We ran r2SCAN meta-GGA on Sr2(HF)2(HF2)2(PF6)F [P4_122] and found that its E_above_hull is 0.0 meV/atom, its cohesive energy of the solid is 4.21 eV per atom and its crystallographic density Dx is 3.12 g cm⁻³. We ran HSE06 hybrid DFT on KFeB4O6F3 [P21/c] and found that its calculated minimum direct band gap is 4.27 eV. We ran DFT (PBEsol) on Pt substituting for Co in Co2FeSi [Fm-3m] (1 in 16) and found that its density of states within about 0.4 eV of the Fermi energy is 1.099 states/eV per atom, its spin polarization P close to the Fermi level is -66.75 %, its total magnetic moment per cell is 41.12 μB and its maximum local spin moment is 2.719 μB. We ran OFR2 on PbTiAlSnO6 [Pm] and found that its density of states within about 0.4 eV of the Fermi energy is 0.208 states/eV per atom. When Na3Y2ScSe6 [C2/m] (at 600 K) is calculated with r²SCAN+rVV10, the intragrain lattice thermal conductivity along a for a grain size of 100 nm is 1.9 W/(m·K), the lattice thermal conductivity κL of an individual 100 nm crystallite along the b axis is 1.8 W/(m·K) and the lattice thermal conductivity along the c axis within a single 100 nm grain is 0.92 W/(m·K). When HfNb2Mo8(110) [C2/m] (9.3 Å film) is calculated with rev-vdW-DF2, the density of states within about 0.2 eV of the Fermi energy is 0.976 states/eV per atom. When HfIrGe [P-62m] is calculated with r2SCAN meta-GGA, the average partial charge on hafnium by Bader partitioning is 1.83 e, the average partial charge on iridium by Bader partitioning is -1.73 e and the average partial charge on germanium by Bader partitioning is -0.09 e. When SrCr2(SeO3)4 [P2/m] is calculated with r²SCAN+U, the b-axis electron effective mass is 5.6 m₀, the me* (21° from [10−1]) is 8.8 m₀ and the me* (21° from [101]) is 18 m₀. We ran r2SCAN meta-GGA on V6SiP [Pm-3] and found that its elastic constant C11 is 347 GPa, its elastic constant C12 is 149 GPa and its elastic constant C44 is 107 GPa. We ran DFT (PBEsol) on lonsdaleite Si (+1% biaxial strain in the (11-20) plane) and found that its volume per atom is 20.3 A^3/atom. Measurements on unstrained Si (Fd-3m) find a volume of 20.02 Å³/atom (298 K, diffraction). When the (110) surface of Ca6In2O [Fm-3m] (ending in 2 Ca over Ca2In2O) is calculated with r2SCAN meta-GGA, the E_vac − EF is 3.16 eV. When Tl2BaSnTe4 [I-42m] is calculated with r²SCAN+rVV10 (remark: has imaginary modes; without LO-TO splitting), the top zone-centre optical mode is 170 cm-1. When La2CoNi3P4 [P-4m2] is calculated with r2SCAN meta-GGA, the magnitude of e²qQ/h at the Co site is 54.4 MHz and the highest NQR transition frequency for Co is 11.7 MHz. We ran DFT (PBEsol) on ordered Si0.5Ge0.25Sn0.25 [P3m1] (-3% biaxial strain in the (10-10) plane) and found that its density of states within about 0.2 eV of the Fermi energy is 0.166 states/eV per atom, its average band velocity magnitude at EF is 4.574 10⁵ m/s, its strain energy is 19.79 meV/atom and its mean biaxial stress (tension positive) is -4.486 GPa. When L12 ErPt3 is calculated with revPBE, the volume per atom is 17.5 A^3/atom. In the lab, it shows a volume of 16.63 Å³/atom (diffraction). We ran r²SCAN-L on Hf2Mo2CN3 [P4/mmm] and found that its calculated band gap is 0.00 eV.